L21 AlRu2Nb was studied in LDA, where its density of electronic states g(E) within roughly 0.2 eV on either side of the Fermi level equals 0.093 states/eV per atom. Within LDA, ZrHf2C3 in No. 164 is found to have a density of electronic states g(E) within roughly 0.2 eV on either side of the Fermi level of 0.145 states/eV per atom. Fe2SeTe in No. 187 was studied in PBEsol, where its density of electronic states g(E) within roughly 0.2 eV on either side of the Fermi level equals 1.002 states/eV per atom, its spin polarization ratio near the Fermi energy equals -25.90 % and its largest local spin magnetic moment μ_spin equals 1.660 μB. Within optB88-vdW, rhombohedral Sb (ε_biax = +1% in the (0001) plane) (remark: doubtful) is found to have a density of electronic states g(E) within roughly 0.2 eV on either side of the Fermi level of 0.055 states/eV per atom. Within optB88-vdW, fcc Ir (P = 7.5 GPa) is found to have a density of electronic states g(E) within roughly 0.2 eV on either side of the Fermi level of 0.925 states/eV per atom and an average Fermi velocity of 7.865 10⁵ m/s. An atomically thin sheet of Cr2S2Se was studied in LDA (remark: doubtful: the cells may be in different spin or electronic states, so their differences needn't come from the stated change), where its density of electronic states g(E) within roughly 0.2 eV on either side of the Fermi level equals 0.937 states/eV per atom, its spin polarization ratio near the Fermi energy equals 12.13 % and its largest local spin magnetic moment μ_spin equals 2.219 μB. As measured, Ta (Im-3m) has a plasma energy of 7.2 eV (295 K, Drude fit). bcc Ta was studied in PBEsol, where its density of electronic states g(E) within roughly 0.2 eV on either side of the Fermi level equals 1.305 states/eV per atom, its average Fermi velocity equals 6.122 10⁵ m/s, its intraband plasma frequency ωp (isotropic average) equals 9.085 eV and its ρ0λ averaged over transport directions equals 4.133 10⁻¹⁶ Ω m². AlB2-type ZrB2 was studied in rev-vdW-DF2, where its density of electronic states g(E) within roughly 0.2 eV on either side of the Fermi level equals 0.097 states/eV per atom. Within PBEsol, WSi in No. 187 is found to have a density of electronic states g(E) within roughly 0.2 eV on either side of the Fermi level of 0.322 states/eV per atom, an average Fermi velocity of 4.910 10⁵ m/s, an intraband plasma frequency ωp (isotropic average) of 3.852 eV, a ħω_p,ab of 3.526 eV, a free-carrier plasma energy in the c direction of 4.432 eV and a ρ0λ averaged over transport directions of 17.69 10⁻¹⁶ Ω m². nickeline (NiAs) (P = 8 GPa) was studied in r2SCAN, where its density of electronic states g(E) within roughly 0.2 eV on either side of the Fermi level equals 0.436 states/eV per atom and its average Fermi velocity equals 6.817 10⁵ m/s. Mn2Cu2AsSb in No. 99 was studied in r2SCAN (remark: not the ground state), where its density of electronic states g(E) within roughly 0.2 eV on either side of the Fermi level equals 0.465 states/eV per atom, its spin polarization ratio near the Fermi energy equals -36.03 % and its largest local spin magnetic moment μ_spin equals 3.963 μB. Within LDA, WMo in P4/nmm is found to have a density of electronic states g(E) within roughly 0.2 eV on either side of the Fermi level of 0.538 states/eV per atom. Within PBE, rock salt LaSb is found to have a density of electronic states g(E) within roughly 0.2 eV on either side of the Fermi level of 0.133 states/eV per atom, a GH of 29.29 GPa, a Hill-averaged Young's modulus of 74.03 GPa, a single-crystal elastic constant C11 of 126.8 GPa, a single-crystal elastic constant C12 of 14.90 GPa and a single-crystal elastic constant C44 of 18.40 GPa. AgNi2Sn in Fm-3m was studied in WC, where its density of electronic states g(E) within roughly 0.2 eV on either side of the Fermi level equals 0.549 states/eV per atom and its average Fermi velocity equals 6.331 10⁵ m/s. Within r2SCAN+rVV10, a sheet of PtClBr is found to have a density of electronic states g(E) within roughly 0.2 eV on either side of the Fermi level of 2.096 states/eV per atom. Measurements on NbC (Fm-3m) find a shear modulus of 188 GPa (B1, 300 K), a Young's modulus of 580 GPa, a C11 of 620 GPa (rock salt, single crystal) and a C12 of 200 GPa (rock salt, single crystal). rock salt NbC in No. 225 was studied in PBE, where its density of electronic states g(E) within roughly 0.2 eV on either side of the Fermi level equals 0.372 states/eV per atom, its average Fermi velocity equals 8.022 10⁵ m/s, its GH equals 203.8 GPa, its Hill-averaged Young's modulus equals 499.0 GPa, its single-crystal elastic constant C11 equals 663.4 GPa and its single-crystal elastic constant C12 equals 121.2 GPa. Within PBE, TiAg2Al in P4mm (on the lattice of TiCu2Al) is found to have a density of electronic states g(E) within roughly 0.2 eV on either side of the Fermi level of 0.573 states/eV per atom and an average Fermi velocity of 4.109 10⁵ m/s. Measurements on unstrained Al (Fm-3m) find a plasma energy of 14.76 eV (Drude fit to measurements, epsilon infinity taken as 1), a plasma energy of 15.2 eV (from fit of measured dielectric function to free-electron model, optical), a plasma energy of 15.1 eV (Drude plasma energy) and a product of resistivity and mean free path of 7.6 10⁻¹⁶ Ω m² (single crystal, by Fuchs' model, residual resistivity against thickness). Al in Fm-3m (+1.6% biaxial strain in the (111) plane) was studied in LDA, where its density of electronic states g(E) within roughly 0.2 eV on either side of the Fermi level equals 0.389 states/eV per atom, its average Fermi velocity equals 14.87 10⁵ m/s, its intraband plasma frequency ωp (isotropic average) equals 12.58 eV, its ħω_p,ab equals 12.74 eV, its free-carrier plasma energy in the c direction equals 12.24 eV and its ρ0λ averaged over transport directions equals 4.957 10⁻¹⁶ Ω m². Nb4AsP3 in No. 5 was studied in LDA (remark: doubtful), where its density of electronic states g(E) within roughly 0.2 eV on either side of the Fermi level equals 0.114 states/eV per atom. Al5AgTa2 in No. 123 was studied in r2SCAN+D3(BJ), where its density of electronic states g(E) within roughly 0.2 eV on either side of the Fermi level equals 0.529 states/eV per atom. α-NiS was studied in PBE, where its density of electronic states g(E) within roughly 0.2 eV on either side of the Fermi level equals 0.674 states/eV per atom and its average Fermi velocity equals 3.263 10⁵ m/s. Within rev-vdW-DF2, tetragonal LaC2 in No. 139 (ε_biax = +1% in the (001) plane) is found to have a density of electronic states g(E) within roughly 0.2 eV on either side of the Fermi level of 0.343 states/eV per atom and an average Fermi velocity of 7.191 10⁵ m/s. Within LDA, H-phase AlTi2N (+1% biaxial strain in (0001), no Poisson relaxation) is found to have a density of electronic states g(E) within roughly 0.2 eV on either side of the Fermi level of 0.477 states/eV per atom. NiAs-type CuSn was studied in PBE+D3(BJ)+SOC, where its density of electronic states g(E) within roughly 0.2 eV on either side of the Fermi level equals 0.313 states/eV per atom and its average Fermi velocity equals 11.12 10⁵ m/s.